Simulation summary

Crystal  Space group  System  Theory  Result  experiment
MgMnC2O6  R-3  -1.5% biaxial strain in the (10-10) plane, other dimensions held  r2SCAN  lowest optical phonon at the zone centre (negative if imaginary) 176.4 cm⁻¹  -
h-magnesium oxide  P6_3/mmc  at p = 2 GPa  PBEsol  lowest optical phonon at the zone centre (negative if imaginary) 292.2 cm⁻¹; mean lattice thermal conductivity at 300 K 79.92 W/(m K); lattice thermal conductivity across the c axis at 300 K 57.15 W/(m K); lattice thermal conductivity along the c axis at 300 K 125.4 W/(m K); mean lattice thermal conductivity at 300 K with a single isotope of each element 86.41 W/(m K)  MgO (Fm-3m) at ambient pressure: thermal conductivity 37.7 W/(m K) (298 K), thermal conductivity 53 W/(m K) (300 K, time-domain thermoreflectance)
Co2N (dicobalt nitride)  Pnnm  [001]–[100] shear strain: +5.4%  vdW-DF-C09  lowest optical phonon at the zone centre (negative if imaginary) 106.7 cm⁻¹  -
V2O  P-3m1  -  LDA  lowest optical phonon at the zone centre (negative if imaginary) 108.6 cm⁻¹  -